Computed values

1. Zn2Si2AsP3 (C2, monoclinic): DFT-r2SCAN vibrational entropy at 50 K 15.2 J/(mol K), vibrational entropy at 100 K 53.6 J/(mol K), vibrational entropy at 200 K 132.8 J/(mol K), vibrational entropy at 298 K 196.0 J/(mol K), vibrational entropy at 600 K 323.2 J/(mol K), vibrational entropy at 1000 K 422.4 J/(mol K)
2. MnFe2B4 (Immm): r2SCAN, harmonic r2SCAN vibrational entropy at 298 K 98.7 J/(mol K), highest Γ-point phonon frequency without LO-TO splitting (r2SCAN) 884 cm-1, largest imaginary phonon frequency (r2SCAN, given as negative, 0 if none) 0 cm-1, r2SCAN-calculated lowest optical vibrational frequency at Γ (minus sign for imaginary modes) 189 cm-1, mean vibrational frequency from the r²SCAN functional 447 cm-1, E_ZPE (r2SCAN) 83.2 meV atom⁻¹
3. CuAl2-type Ta2Ni (I4/mcm): DFT-r2SCAN frequency of the lowest Γ-point optical mode (negative values denote imaginary frequencies) 77.20 cm-1, direction-averaged CLTE at 300 K 6.250 ppm/°C, in-plane (⊥ c) coefficient of linear thermal expansion at 300 K 5.767 ppm/°C, c-axis coefficient of thermal expansion (CTE) at 300 K 7.217 ppm/°C, mode-averaged Grüneisen parameter at T = 300 K 1.663, Cp at 300 K 73.26 J/(mol K)
4. PtPd (Pmmn, orthorhombic): DFT-r2SCAN frequency of the lowest Γ-point optical mode (negative values denote imaginary frequencies) 80.68 cm-1, direction-averaged CLTE at 300 K 10.19 ppm/°C, mode-averaged Grüneisen parameter at T = 300 K 2.530, Cp at 300 K 51.60 J/(mol K), S at 298.15 K 78.76 J/(mol K)
5. FeWO4 (P-1, triclinic), element: O: harmonic phonons (r2SCAN+U, with PBEsol+U's Born charges) r2SCAN+U top-to-bottom frequency ratio of the first phonon gap (1 if gapless) 1.01, phonon zero-point energy EZP from r2SCAN with a Hubbard U correction 70.5 meV atom⁻¹, vibrational contribution to the entropy at T = 298 K from r2SCAN with a Hubbard U correction 114.0 J/(mol K), phonon heat capacity at 298 K in the harmonic approximation (r2SCAN+U) 111.6 J/(mol K), O-projected mean phonon frequency from r2SCAN+U 470 cm-1, O mean force constant ⟨F⟩ from r2SCAN+U 253 N/m [measured: FeWO4 (P2/c): standard entropy 131.8 J/(mol K) (298.15 K, evaluated compilation), heat capacity 114.6 J/(mol K) (298 K)]
6. BaRhIrGa2 (I-4m2, tetragonal): DFT-r2SCAN energy above the convex hull 48 meV atom⁻¹, cohesion energy 4.71 eV per atom, electronic DOS g(EF) 0.24 per eV per atom, bare Sommerfeld coefficient 2.80 mJ/(mol K²), crystal density 9.19 g/cm^3, ΔEf with SOC -0.639 eV per atom
7. CaCrP2O7 (P-1, triclinic): r2SCAN+U 300 K volume 12.26 Å³ per atom, mass density at 300 K 3.28 g/cm^3, B_static 67 GPa, 0 K bulk modulus 66 GPa, 300 K bulk modulus 63 GPa, isobaric heat capacity at 300 K 183 J/(mol K) [measured: volume 11.85 Å³/atom (diffraction)]
8. Co2Ni (I4/mmm, tetragonal), (100) surface plane, 3.7 Å slab: PBEsol+DMFT Sommerfeld coefficient γ 114.30 mJ/(mol K²)
9. NbNi2 (C2/m, monoclinic): PBEsol+DMFT Sommerfeld coefficient γ 6.183 mJ/(mol K²)
10. La14AlBi (P4/mmm, tetragonal): DFT-r2SCAN energy above the convex hull 43 meV atom⁻¹, cohesion energy 4.00 eV per atom, electronic DOS g(EF) 0.92 per eV per atom, bare Sommerfeld coefficient 34.7 mJ/(mol K²), crystal density 6.52 g/cm^3, ΔEf with SOC -0.187 eV per atom
11. Ti2Ir3In (P4/mmm, tetragonal): DFT-r2SCAN energy above the convex hull 46 meV atom⁻¹, cohesion energy 6.27 eV per atom, electronic DOS g(EF) 0.51 per eV per atom, bare Sommerfeld coefficient 7.20 mJ/(mol K²), crystal density 13.99 g/cm^3, ΔEf with SOC -0.733 eV per atom
12. SrPd2SnP (I4mm), +2.4% biaxial strain in the (001) plane: PBEsol+DMFT Sommerfeld coefficient γ 4.140 mJ/(mol K²)
13. Sr2Pd3AgAl4 (P-4m2, tetragonal): DFT-r2SCAN energy above the convex hull 62 meV atom⁻¹, cohesion energy 3.94 eV per atom, electronic DOS g(EF) 0.52 per eV per atom, bare Sommerfeld coefficient 12.3 mJ/(mol K²), crystal density 5.75 g/cm^3
14. LaEuIr2B2N2 (P4mm): DFT-r2SCAN energy above the convex hull 0.0 meV atom⁻¹, cohesion energy 6.45 eV per atom, electronic DOS g(EF) 0.59 per eV per atom, bare Sommerfeld coefficient 11.12 mJ/(mol K²), crystal density 10.78 g/cm^3, ΔEf with SOC -1.155 eV per atom
15. ScZr5 (Cmmm, orthorhombic): DFT-r2SCAN energy above the convex hull 84 meV atom⁻¹, cohesion energy 5.35 eV per atom, electronic DOS g(EF) 1.49 per eV per atom, bare Sommerfeld coefficient 21.06 mJ/(mol K²), crystal density 5.93 g/cm^3
16. Sc7Ni2S2 (Imm2): DFT-r2SCAN energy above the convex hull 1 meV atom⁻¹, cohesion energy 4.90 eV per atom, electronic DOS g(EF) 0.72 per eV per atom, bare Sommerfeld coefficient 18.8 mJ/(mol K²), crystal density 4.01 g/cm^3